Calculated properties

1. amorphous Sc2O3, interstitial Ag, mean over sites: HSE06 (remark: this method failed its lab check; a learned potential made the glass) effective on-site correlation energy U at charge +2 0.03 eV, effective on-site correlation energy U at charge +1 3.29 eV, effective on-site correlation energy U at charge 0 -0.45 eV
2. Ho3CuSiS7 (P63, hexagonal): r²SCAN 1D u_rms(Ho) at 0 K 0.035 Å, 1D u_rms(Cu) at 0 K 0.048 Å, 1D u_rms(Si) at 0 K 0.046 Å, 1D u_rms(S) at 0 K 0.049 Å
3. Sr2MnO3F(100) (P4/nmm, tetragonal), 5.7 Å thick layer: HSE12s (remark: not the ground state; doubtful) CBM depth below vacuum 2.4 eV
4. Ca2Sc2CBi2 (I4/mmm, tetragonal): r²SCAN wavelength of the dip in reflectivity 430 nm, reflectivity at the dip wavelength 37 %
5. Ag6Zn6In (P6/mmm, hexagonal): r²SCAN principal component of the electric field gradient at the zinc site -3.51 ×10²¹ V/m², (Vxx − Vyy)/Vzz at the Zn site 0.14, size of the Zn NMR quadrupolar coupling CQ 10.4 MHz, highest pure quadrupole resonance frequency of zinc 3.10 MHz, principal component of the electric field gradient at the indium site 13.3 ×10²¹ V/m², (Vxx − Vyy)/Vzz at the In site 0.00
6. Ca3Cu2Be2P4 (P-3m1, trigonal): LDA density of states N(E) averaged over approximately EF ± 0.4 eV 0.171 states/eV per atom
7. InNbO4 (P2/c), +1.6% uniaxial strain along [100]: r²SCAN a-axis length 4.940 Å, cell length b 5.763 Å, lattice parameter c 5.129 Å, theoretical density 6.182 g/cc, mean distance to the closest neighbouring atom 1.957 Å, shortest bond length from In to its first coordination sphere 2.124 Å; vs experiment: InNbO4 (P2/c): a = 4.836, b = 5.771, c = 5.144 Å (powder X-ray diffraction, on the paper's own axes)
8. VMnIn2 (F-43m): r2SCAN+SOC magnetic moment 1.8 μ_B/atom
9. ordered YTe0.25Se0.75 (Pm-3m, cubic): r2SCAN+rVV10 L* 76, a* value 7, colour coordinate b* 50, chroma C* 50
10. KBe2B3O7 (C2/c, monoclinic), hole carriers: HSE06 with spin–orbit coupling thermoelectric power at 600 K and a carrier density of 1e+18 cm⁻³ 796 μV K⁻¹, thermoelectric power at 600 K and a carrier density of 1e+19 cm⁻³ 597 μV K⁻¹, thermoelectric power at 600 K and a carrier density of 1e+20 cm⁻³ 400 μV K⁻¹, thermoelectric power at 600 K and a carrier density of 1e+21 cm⁻³ 206 μV K⁻¹
11. Ti2ZrVGe2 (P-4m2, tetragonal), biaxial ε∥ = -1.5%, (001) plane: PBEsol+SOC density of states N(E) averaged over approximately EF ± 0.2 eV 0.852 states/eV per atom
12. InAl5As3P3 (P3m1, trigonal): GFN1-xTB (tight binding) min. optical phonon freq. at Γ (imag. as negative) 10.04 cm^-1
13. C9H8N2 (Pc, monoclinic): r2SCAN+rVV10 E(VB) − E(VB−1) 0.06 eV
14. Sr3ScBi3 (C2/m, monoclinic): r2SCAN+rVV10 ΔEf -1.0 eV atom⁻¹
15. K2NaBP2 (C2/m), at 300 K: r2SCAN+rVV10 single-grain lattice thermal conductivity κl (a axis, 100 nm grain) 0.73 W/(m K), lattice contribution to the thermal conductivity along b within one grain of size 100 nm 1.1 W/(m K), single-grain lattice thermal conductivity κl (c axis, 100 nm grain) 0.94 W/(m K)
16. MnRh5Ir2 (I4/mmm, tetragonal): r²SCAN imaginary part of the interband dielectric function at 0.5 eV 228, imaginary part of the interband dielectric function at 0.75 eV 153, imaginary part of the interband dielectric function at 1 eV 94, imaginary part of the interband dielectric function at 1.25 eV 61, imaginary part of the interband dielectric function at 1.5 eV 50, imaginary part of the interband dielectric function at 2 eV 37